compound, space group, case, lab value, method, B_0 [GPa]
B3 beryllium telluride, -, under 4 GPa, BeTe (F-43m) at ambient pressure: bulk modulus = 66.8 GPa, PBEsol, 76
rock-salt MgSe, Fm-3m, -, "bulk modulus = 62.8 GPa (powder, energy-dispersive X-ray diffraction under pressure)", PBEsol, 66